At the PET-OMat-S (machine-learned potential) level, orthorhombic Pb2GeSi5 in Cmm2, No. 35 shows an arithmetic mean of the Voigt and Reuss shear moduli of 30.22 GPa, a Young's modulus (Voigt–Reuss–Hill average) of 76.85 GPa, a Poisson's ratio (Hill) of 0.271, a polycrystalline longitudinal elastic wave velocity vl of 4.339 km s⁻¹, a S-wave velocity of the polycrystalline material of 2.431 km s⁻¹ and a Debye temperature ΘD from the average sound velocity of 273.8 K.

At the DFT-r2SCAN level, tetragonal TiNiBe2 in P4/mmm, No. 123 shows a crystal density of 4.83 g cm⁻³, a cohesive energy per atom of 4.50 eV/atom and a DOS(EF) of 0.564 per eV per atom.

At the DFT-r2SCAN level, tetragonal HgGa2Te4 in I-4, No. 82 (fixed HgIn2Te4 cell) shows a calculated Eg (direct) of 1.010 eV.

According to rev-vdW-DF2, a sheet of ScGeSbTe4 in R3m (1 layer) (remark: doubtful) has a surface ionization potential (IP) of 5.05 eV.

At the DFT-r2SCAN level, trigonal ZrTe2 in P-3m1, No. 164 shows a DOS near EF (about ±0.2 eV) of 0.274 states/eV per atom and a Fermi velocity averaged over the Fermi surface of 5.138 10⁵ m/s.

At the LAK level, tetragonal RuWN in P4/nmm, No. 129 (remark: doubtful: it includes the strain energy of another functional's geometry) shows a formation energy per atom of 0.00 eV/atom.

According to DD-r2SCANH with spin-orbit coupling, 3R β-CuSCN has a DD-r²SCANH direct–fundamental gap difference Eg,dir − Eg of 0.41 eV.

At the DFT-r2SCAN level, L12 Zr3Al (external pressure of 6 GPa) shows a bulk resistivity at room temperature of 32.1 μΩ cm. Experimentally, Zr3Al (Pm-3m) at ambient pressure has a resistivity of 93 μΩ cm (293 K).

According to r2SCAN+rVV10, cubic ZnIn2S4 in Fd-3m has a crystal density of 4.72 g cm⁻³, an E_hull (compound itself excluded from the hull) of -9 meV atom⁻¹ and a cohesive energy per atom of 3.59 eV/atom. As measured, it has a density of 4.74 g/cm³ (spinel, prepared at 40 kbar and 670 K, quenched).

At the r2SCAN+rVV10 level, tetragonal CsKLi2Cl4 in I-4, No. 82 shows a formation energy per atom of -2.17 eV/atom.

At the DFT-PBEsol level, cubic Ba3Li in Fm-3m, No. 225 shows a cell volume per atom of 48.2 Å3/atom.

At the spin-polarised G0W0@HSE06 level, O3-type NaCrO2 shows a HSE06+G0W0 offset of the lowest empty d level above the conduction band minimum of 0.00 eV.

According to DFT-r2SCAN, Ba2TlBi in Cmcm (no spin) has a cell volume per atom of 46.6 Å3/atom.

At the r2SCAN+rVV10 level, cubic RhAsSe in P213, No. 198 shows a wavenumber of the lowest optical phonon at the Γ point of 130 cm^-1 and a highest zone-centre vibrational frequency including the LO shift of 295 cm^-1.

At the DFT-r2SCAN level, cubic perovskite KOsO3 shows a cell volume per atom of 11.8 Å3/atom.

At the DFT-HSE06 level, hexagonal RbLuS2 in P63/mmc, No. 194 shows a calculated minimum direct band gap of 4.15 eV.

At the DFT (LDA) level, rock-salt NaF in Fm-3m, No. 225 shows a cell volume per atom of 11.4 Å3/atom. Measurements on it find a volume of 12.44 Å³/atom (303 K, diffraction).

At the HSE06 under pressure (with r2SCAN's cells and pressures) level, tetragonal Na4OI2 in I4/mmm, No. 139 shows a HSE06 band gap volume deformation potential of -3.39 eV and a HSE06 volume deformation potential of the minimum direct band gap of -3.39 eV.

At the r2SCAN+U level, orthorhombic CaVO3 shows a crystal density of 4.29 g cm⁻³ and an E_hull (compound itself excluded from the hull) of -6 meV atom⁻¹. In the lab, it shows a density of 4.291 g/cm³ (perovskite type, X-ray cell volume).

According to r2SCAN with independent particles and HSE06's gap, rhombohedral Ag5Au3S4 in R-3m, No. 166 (gap: HSE06, wavelength: 800, thickness: 500) has a difference in optical absorption threshold between polarizations of 0.11 eV, an abs. coeff. (800 nm) of 0.00 per μm, a photovoltaic efficiency limit for an absorber thickness of 500 nm of 16.5 % and an electronic contribution to the relative permittivity at the independent-particle level of 8.61.

At the DFT-r2SCAN level, RbNa2TaS4 in I-42m shows a total magnetic moment per atom of 0.00 Bohr magnetons per atom.

At the DFT-r2SCAN level, orthorhombic LaRe2B2 in Fddd, No. 70 shows a calculated E_gap of 0.00 eV.

According to r2SCAN+rVV10, Tl5Se2I in I4/mcm has a cell volume per atom of 31.8 Å3/atom.

At the DFT-r2SCAN level, YAlO3 in Pnma (temperature: 300) shows a largest eigenvalue of κ_lat (r2SCAN, phonon BTE, T = 300 K) of 12.56 W m-1 K-1, a directionally averaged lattice thermal conductivity κl at 300 K for a monoisotopic composition (Peierls–Boltzmann equation, r2SCAN) of 11.43 W m-1 K-1, a r2SCAN BTE 4ph share of heat-carrying phonon scattering at T = 300 K of 3 % and a mean free path above which phonons carry half of the heat at 300 K (Boltzmann transport, r²SCAN) of 92.4 nm.

According to DFT-PBEsol, cassiterite (SnO2) (under biaxial strain of +1.5% in the (001) plane) has a lowest ω_opt(Γ) (< 0 if imaginary) of 109.7 cm^-1, an average κL at 300 K of 35.75 W m-1 K-1, a basal-plane (⊥ c) lattice thermal conductivity at T = 300 K of 28.23 W m-1 K-1, a c-axis phonon thermal conductivity κph at T = 300 K of 50.77 W m-1 K-1 and an orientation-averaged phonon thermal conductivity at 300 K for isotopically pure material of 37.70 W m-1 K-1. Experiment gives unstrained SnO2 (P42/mnm) a thermal conductivity of 30.3 W/(m K) (ceramic, 311 K, 98% SnO2, bulk density 6.62 g/cm3). Experiment gives unstrained SnO2 (rutile, P42/mnm) a thermal conductivity of 55 W/(m K) (in the basal plane). Experiment gives unstrained SnO2 (tetragonal, P42/mnm) a thermal conductivity of 51.4 W/(m K) (single crystal, along c, 298 K, laser flash).

At the r2SCAN+U level, rhombohedral NiCoMn2O6 in R3, No. 146 shows a largest atom-resolved magnetic moment of 2.58 μ_B, a magnetization of 0.12 T and an energy advantage of parallel spin alignment over the best alternative arrangement of -59 meV per magnetic atom.

According to rev-vdW-DF2, monoclinic WTiMo2Te8 in Cm, No. 8 (under biaxial strain of +1% in the (100) plane) has a DOS near EF (about ±0.4 eV) of 0.427 states/eV per atom, an E_strain of 1.730 meV atom⁻¹ and a mean in-plane stress σ∥ (positive = tensile) of 1.204 GPa.

According to DFT-PBE, Cs2Tl3Bi3 in R3m has a crystal density of 7.27 g cm⁻³, an E_hull (compound itself excluded from the hull) of 59 meV atom⁻¹, a cohesive energy per atom of 2.04 eV/atom and a DOS(EF) of 0.42 per eV per atom.

At the r2SCAN+rVV10 level, monoclinic Ga2TeSe2 in Cc, No. 9 shows a total magnetic moment per atom of 0.00 Bohr magnetons per atom.

According to r2SCAN with independent particles and HSE06's gap, trigonal Na2HfF6 in P-31m, No. 162 (gap: HSE06, wavelength: 589, thickness: 500) has an electronic contribution to the relative permittivity at the independent-particle level of 2.04.

At the DFT-PBEsol level, tetragonal NaZnAsO4 in I-4, No. 82 shows a cell volume per atom of 14.4 Å3/atom.

According to r2SCAN+rVV10, hexagonal BaCdBi in P-6m2, No. 187 has a crystal density of 7.13 g cm⁻³, an E_hull (compound itself excluded from the hull) of 142 meV atom⁻¹, a cohesive energy per atom of 2.69 eV/atom and a DOS(EF) of 0.81 per eV per atom.